DFT results

- IrBr2F2 in Cmmm: r2SCAN+rVV10 mean atomic volume 18 Å^3/atom
- shandite Co$_3$Sn$_2$S$_2$: BEEF-vdW mean atomic volume 16 Å^3/atom [experiment: volume = 15.54 Å³/atom (diffraction)]
- tetragonal Ca$_2$AuMg in P4/mmm, #123: DFT-r2SCAN mean atomic volume 26 Å^3/atom
- TaWS4 in Cmm2: r2SCAN+rVV10 mean atomic volume 19 Å^3/atom
- ScZrRhSi2 in C2/m: DFT-r2SCAN mean atomic volume 17 Å^3/atom
- monoclinic Sr$_2$Ca$_2$Mg$_2$AsP$_3$ in Cm, #8: DFT-PBEsol mean atomic volume 25 Å^3/atom
- monoclinic Y$_2$WMoSi$_2$C in Cm, #8, -2% strain applied along the [001] axis: DFT-PBEsol mean atomic volume 17 Å^3/atom
- monoclinic TiReSn$_2$S$_8$ in C2/m, #12: HSEsol+SOC mean atomic volume 21 Å^3/atom
- DyHCl2 in P63/mmc: r2SCAN+rVV10 mean atomic volume 19 Å^3/atom
- triclinic GaSiAsO$_5$ in P1, #1: r2SCAN+rVV10 mean atomic volume 13 Å^3/atom
- tetragonal Pt$_3$Au in P4/mmm, #123: DFT (LDA) mean atomic volume 15 Å^3/atom
- tetragonal Cu$_9$Zn$_2$Ge in P4/mmm, #123: DFT-r2SCAN mean atomic volume 12 Å^3/atom